Calculated properties

Formula; Space group; Case; Theory; Result; experimental value
monoclinic NaBTeO5; No. 5; -; r2SCAN, harmonic; "upper bound over lower bound of the lowest forbidden phonon frequency range (DFT-r2SCAN, 1 if there is none) 1.1; E_ZPE (r2SCAN) 87.1 meV/atom; lattice vibrational entropy (r2SCAN, T = 298 K) 120.0 J/(mol K)"; -
trigonal TlLiO; No. 156; -; r2SCAN+rVV10, harmonic; "upper bound over lower bound of the lowest forbidden phonon frequency range (DFT-r2SCAN, 1 if there is none) 1.25; E_ZPE (r2SCAN) 44.7 meV/atom; lattice vibrational entropy (r2SCAN, T = 298 K) 88.2 J/(mol K)"; -
hexagonal InPt2Sb; No. 187; -; r2SCAN, harmonic; "upper bound over lower bound of the lowest forbidden phonon frequency range (DFT-r2SCAN, 1 if there is none) 1; E_ZPE (r2SCAN) 21.2 meV/atom; lattice vibrational entropy (r2SCAN, T = 298 K) 168.8 J/(mol K)"; -
marcasite-type osmium diphosphide (OsP2); -; -; r2SCAN, harmonic; "upper bound over lower bound of the lowest forbidden phonon frequency range (DFT-r2SCAN, 1 if there is none) 1.04; E_ZPE (r2SCAN) 56.6 meV/atom; lattice vibrational entropy (r2SCAN, T = 298 K) 60.9 J/(mol K)"; standard entropy 20 cal/(mol K) (298 K)
trigonal Mg2Sr2LiN3; No. 156; -; r2SCAN+rVV10, harmonic; "upper bound over lower bound of the lowest forbidden phonon frequency range (DFT-r2SCAN, 1 if there is none) 1; E_ZPE (r2SCAN) 57.7 meV/atom; lattice vibrational entropy (r2SCAN, T = 298 K) 169.6 J/(mol K)"; -
frohbergite (iron ditelluride) (FeTe2); -; element: Te; r2SCAN+rVV10, harmonic; "upper bound over lower bound of the lowest forbidden phonon frequency range (DFT-r2SCAN, 1 if there is none) 1.17; E_ZPE (r2SCAN) 33.5 meV/atom; lattice vibrational entropy (r2SCAN, T = 298 K) 93.6 J/(mol K); average vibrational frequency of Te (r2SCAN) 147 cm^-1; r²SCAN average force constant of tellurium 177 N/m; r2SCAN rms vibrational amplitude of Te per Cartesian direction at 0 K 0.0316 Å"; standard entropy 100.2 J/(mol K) (298.15 K, calorimetry)
hexagonal PdYAs; No. 189; -; r2SCAN, harmonic; "upper bound over lower bound of the lowest forbidden phonon frequency range (DFT-r2SCAN, 1 if there is none) 1; E_ZPE (r2SCAN) 24.9 meV/atom; lattice vibrational entropy (r2SCAN, T = 298 K) 115.5 J/(mol K)"; -
CsCl-type BeRh; -; -; r2SCAN, harmonic; "upper bound over lower bound of the lowest forbidden phonon frequency range (DFT-r2SCAN, 1 if there is none) 1.65; E_ZPE (r2SCAN) 54.8 meV/atom; lattice vibrational entropy (r2SCAN, T = 298 K) 44.2 J/(mol K)"; -
Tl2BaTe2; P-3m1; element: Ba; r2SCAN+rVV10, harmonic; "upper bound over lower bound of the lowest forbidden phonon frequency range (DFT-r2SCAN, 1 if there is none) 1; E_ZPE (r2SCAN) 12.7 meV/atom; lattice vibrational entropy (r2SCAN, T = 298 K) 279.0 J/(mol K); CV(298 K) from r2SCAN harmonic phonons 123.5 J/(mol K); average vibrational frequency of Ba (r2SCAN) 83 cm^-1; square root of the one-axis MSD of barium atoms at 298 K from vdW-corrected r²SCAN 0.129 Å"; -
trigonal AcKPo2; No. 164; element: K; r2SCAN+rVV10, harmonic; "upper bound over lower bound of the lowest forbidden phonon frequency range (DFT-r2SCAN, 1 if there is none) 1; E_ZPE (r2SCAN) 13.9 meV/atom; lattice vibrational entropy (r2SCAN, T = 298 K) 210.4 J/(mol K); CV(298 K) from r2SCAN harmonic phonons 98.4 J/(mol K); average vibrational frequency of K (r2SCAN) 97 cm^-1; square root of the one-axis MSD of potassium atoms at 298 K from vdW-corrected r²SCAN 0.164 Å"; -
orthorhombic AgCsO; No. 63; element: Cs; r2SCAN, harmonic; "upper bound over lower bound of the lowest forbidden phonon frequency range (DFT-r2SCAN, 1 if there is none) 1.4; E_ZPE (r2SCAN) 31.7 meV/atom; lattice vibrational entropy (r2SCAN, T = 298 K) 129.6 J/(mol K); CV(298 K) from r2SCAN harmonic phonons 68.1 J/(mol K); average vibrational frequency of Cs (r2SCAN) 53 cm^-1"; -
triclinic Sr2Sc2B4O11; No. 2; -; r2SCAN, harmonic; "upper bound over lower bound of the lowest forbidden phonon frequency range (DFT-r2SCAN, 1 if there is none) 1.11; E_ZPE (r2SCAN) 94.9 meV/atom; lattice vibrational entropy (r2SCAN, T = 298 K) 321 J/(mol K)"; -